DFT results

Task: estimate the DFT-PBEsol result for trigonal RbCaSbI6 [P312] (ε_biax = -0.75% in the (0001) plane) (remark: without LO-TO splitting).
Answer: highest Γ-point phonon frequency 192 cm^-1

Q: What does r2SCAN+U, with independent particles give for CuPt2O4 [I41/a]?
A: The k_film(193 nm) is 1.19 and the n (film, λ = 193 nm) is 1.67.

Task: estimate the rVV10 result for orthorhombic NbV3Ni8 [Immm] (ε_biax = +1% in the (001) plane).
Answer: electronic DOS in a window of about ±0.4 eV centered on the Fermi energy 0.801 states/eV per atom

Task: estimate the DFT-r2SCAN result for Heusler ScPd2Al [Fm-3m].
Answer: ħω_p (r²SCAN) 5.94 eV, electrical resistivity of a square nanowire 8 nm wide at 300 K (r2SCAN) 26.3 micro-ohm cm, r2SCAN electron-phonon resistivity at 77 K in the Ziman approximation 4.15 micro-ohm cm, electron transport lifetime τtr at 300 K (Drude model, r2SCAN) 7.1 fs, phonon-limited (1/ρ)(dρ/dT) at T = 300 K 0.345 % per K and resistivity anisotropy ρ_max/ρ_min (r2SCAN) 1.00

Q: What does DD-r2SCANH with spin-orbit coupling give for tetragonal Tl2CdSnSe4 [I-42m] (geometry from r2SCAN plus rVV10 nonlocal correlation)?
A: The theoretical band gap Eg is 1.21 eV.
In the lab, it shows a band gap of 1.39 eV (optical).

Task: estimate the DFT-r2SCAN result for Pd3Pb2S2 [R-3m].
Answer: NN Pd–S separation 2.35 Å and NN Pd–Pb separation 2.89 Å

Task: estimate the DFT-HSE06 result for a vacancy on the As sublattice neighboring an O-for-As substitution in AlAs (remark: the host may rearrange around O_As–v_As(+2); O_As–v_As can rearrange into a lower defect).
Answer: pairing energy for Fermi energy at the valence band edge (positive means attraction) -0.36 eV

Task: estimate the DFT-r2SCAN result for AgZnGaSe3 [Cm] (+1.5% uniaxial strain along [010]).
Answer: theoretical band gap Eg 0.54 eV